According to r2SCAN+rVV10, C2ON2 [Cmc21] has a formation energy per atom of 0.09 eV/atom.
At the r2SCAN level, GaRhTi [P6$_{3}$/mmc, No. 194] shows a theoretical density of 8.32 g/cm^3, a formation energy with respect to competing phases of 50 meV atom⁻¹, an E$_{coh}$ per atom of 5.08 eV/atom and a density of states at the Fermi energy of 0.35 per eV per atom.
According to r2SCAN+D4, AcBrC [C2/m, No. 12] has a formation energy per atom of -1.24 eV/atom.
According to SCAN, 3R-CaSi2 [R-3m] has a density of states N(E) averaged over approximately E$_{F}$ ± 0.2 eV of 0.226 states/eV per atom and a mean Fermi velocity ⟨v$_{F}$⟩ of 3.913 10⁵ m/s.
At the r2SCAN+rVV10 level, As$_{3}$CrMn$_{2}$Rb$_{3}$ [Cmme, No. 67] shows a theoretical density of 4.54 g/cm^3, an E$_{coh}$ per atom of 3.04 eV/atom and a density of states at the Fermi energy of 0.143 per eV per atom.
According to r2SCAN+rVV10, CaHIO [P3m1, No. 156] has a magnetic moment of 0.00 Bohr magnetons per atom.
According to r2SCAN, Ba$_{2}$O$_{6}$PaY [Fm$\bar{3}$m, No. 225] has a V/N of 17.0 A^3/atom.
At the PBE level, Sb3As [R-3m] (+3% biaxial strain in the (0001) plane, other dimensions held) shows a softest optical mode frequency at q = 0 (negative if unstable) of 30.55 1/cm.
According to r2SCAN+rVV10, TlBiSe2 [R3m] has a formation energy per atom of -0.49 eV/atom.
According to PET-MAD-S 1.6 (machine-learned potential), rutile F$_{2}$Zn has a V/N of 11.5 A^3/atom. Experiment gives it a volume of 11.55 Å³/atom (diffraction).
At the r2SCAN level, HgNa$_{2}$O$_{2}$ [I4/mmm, No. 139] shows a V/N of 15.2 A^3/atom. In experiments on it, the volume is 15.49 Å³/atom (diffraction).
At the r2SCAN+U level, MgMoO$_{6}$Se [R$\bar{3}$, No. 148] shows a theoretical density of 3.91 g/cm^3.
At the r2SCAN level, AlMoTiW [F$\bar{4}$3m, No. 216] shows a V/N of 15.5 A^3/atom.
According to PET-OMat-S (machine-learned potential), AsCuTe$_{2}$ [P$\bar{4}$m2, No. 115] has a softest optical mode frequency at q = 0 (negative if unstable) of 49.87 1/cm.
According to r2SCAN, C$_{3}$Si$_{2}$Ti$_{5}$ [R$\bar{3}$m, No. 166] has a magnetic moment of 0.00 Bohr magnetons per atom.
At the PBE hop and exchange barriers with kinetic Monte Carlo level, Au on Pd(100), at 300 K and 0.02 ML/s shows a share of atoms swapped into the seed layer of 0.0 %.